crystal; space group; system; expt.; functional; remark; result
Cd₂Ba₂As₂O; No. 194; -; -; r2SCAN+rVV10; -; "Ba 5p orbital occupancy per atom 5.9; occupied Ba 5p band centre relative to the VBM -12.76 eV; Cd 4d orbital occupancy per atom 10; occupied Cd 4d band centre relative to the VBM -8.53 eV; As 4s orbital occupancy per atom 1.8; occupied As 4s band centre relative to the VBM -10.04 eV"
Ga₄SbAs₃; No. 215; -; -; DFT (r2SCAN); -; "lowest zone-centre optic mode frequency (negative when imaginary) 75.51 cm-1; lattice thermal conductivity (κxx + κyy + κzz)/3 at 300 K 27.25 W m-1 K-1; average lattice thermal conductivity of the isotopically pure crystal at 300 K 27.79 W m-1 K-1"
zircon-type CrTbO₄; -; -; volume = 13.48 Å³/atom (diffraction); DFT (r2SCAN); -; average volume per atom 13.3 Å³/atom
U3Si; I4/mcm; -; -; DFT (r2SCAN); -; density of states at the Fermi energy 1.56 per eV per atom
Rh₃YAs; No. 107; -; -; DFT (r2SCAN); -; "As 4p orbital occupancy per atom 3.4; mean energy of the filled arsenic 4p states measured from the Fermi level -4.83 eV"
Ca2SiSe4; Pnma; Se vacancy, site 8d at 0.17 0.54 0.26, in the growth that favours it most; -; r2SCAN+rVV10 with HSE06 band edges; further charges may be stable; defect formation energy E^f for a mid-gap Fermi level 2.31 eV
PbTe (100)/BaHBr (001) heterojunction, fit 2; -; -; -; r2SCAN+rVV10 with HSE06 band edges; -; "band offset VBM(film) − VBM(substrate) 1.73 eV; band offset CBM(film) − CBM(substrate) -1.96 eV"
WLa₃N₅; No. 140; electrons; -; r2SCAN+SOC; The undoped crystal's own electrons and holes change the coefficient by 10 μV/K or more up to 10¹⁹ per cm³ at 900 K, and the second set's often at heavier doping and lower temperature too. Those values hang on the gap, and on giving electrons and holes the same relaxation time. r2SCAN usually makes a gap too narrow. HSE06 gives these bands a gap of 1.57 eV; "highest power factor normalised by the relaxation time at 300 K 17 ×10¹⁰ W/(m K² s); highest power factor normalised by the relaxation time at 600 K 34 ×10¹⁰ W/(m K² s); highest power factor normalised by the relaxation time at 900 K 42 ×10¹⁰ W/(m K² s)"
BeSrSbH; No. 156; -; -; DFT-PBEsol; -; average volume per atom 18.4 Å³/atom
Pd₁₂NbZrSb₂; No. 139; +1.6% uniaxial deformation along [100]; -; PET-OMat-S (machine-learned potential); -; "E(ε) − E(0) 1.169 meV per atom; uniaxial stress (tension positive) 1.425 GPa"
Mn₂Pr₃Sb₃O₁₄; No. 166; -; -; hybrid DFT (HSE06); -; "ε∞ 3.96; index of refraction (n) 1.99; optical anisotropy Δn 0.004; sub-bandgap reflectance 0.110; clamped-ion polarisability 34.5 Å³ per formula unit"
MnSnF6; R-3; at 300 K; -; r2SCAN+U; -; "κ_lat 3.6 W m-1 K-1; lattice thermal conductivity κ_pure of isotopically pure material 3.6 W m-1 K-1; lattice thermal conductivity at a grain size of 100 nm 3.0 W m-1 K-1; phonon thermal diffusivity Dph 1.5 mm²/s; constant-volume heat capacity 2.42 MJ/(m³ K); heat-capacity-weighted relative anharmonic linewidth (% of phonon frequency) 4.0"
Rb4SnO4; P-1; -; -; DFT (r2SCAN); -; "ε∞ 2.81; lattice contribution to the static dielectric constant 5.15; index of refraction (n) 1.68; optical anisotropy Δn 0.020; sub-bandgap reflectance 0.064; clamped-ion polarisability 18.3 Å³ per formula unit"
SnBeAsP; No. 24; -; -; r2SCAN+SOC; The undoped crystal's own electrons and holes change the coefficient by 10 μV/K or more up to 10¹⁸ per cm³ at 900 K, and the second set's often at heavier doping and lower temperature too. Those values hang on the gap, and on giving electrons and holes the same relaxation time. r2SCAN usually makes a gap too narrow. HSE06 gives these bands a gap of 1.33 eV; "a-axis electrical conductivity per relaxation time σ/τ of the undoped material at 600 K 0.00054 ×10¹⁸ per Ω m s; a-axis electrical conductivity per relaxation time σ/τ of the undoped material at 900 K 0.024 ×10¹⁸ per Ω m s; ratio of b-axis electrical conductivity to relaxation time at 600 K without doping 0.00052 ×10¹⁸ per Ω m s; ratio of b-axis electrical conductivity to relaxation time at 900 K without doping 0.024 ×10¹⁸ per Ω m s; σc/τ (undoped, 600 K) 0.00023 ×10¹⁸ per Ω m s; σc/τ (undoped, 900 K) 0.011 ×10¹⁸ per Ω m s"
MgZnS2; P-4m2; Mn on Mg's site, in the growth that favours it most; -; r2SCAN with HSE06 band edges; -; energy of formation for net charge -1 with the electron chemical potential at the VBM 4.35 eV
Dion–Jacobson layered perovskite Nb₃Ba₂CsO₁₀; -; electrons; -; r2SCAN+SOC; -; "Seebeck coefficient (1e+18 cm⁻³ doping, 900 K) -528 μV/K; Seebeck coefficient (1e+19 cm⁻³ doping, 900 K) -330 μV/K; Seebeck coefficient (1e+20 cm⁻³ doping, 900 K) -137 μV/K"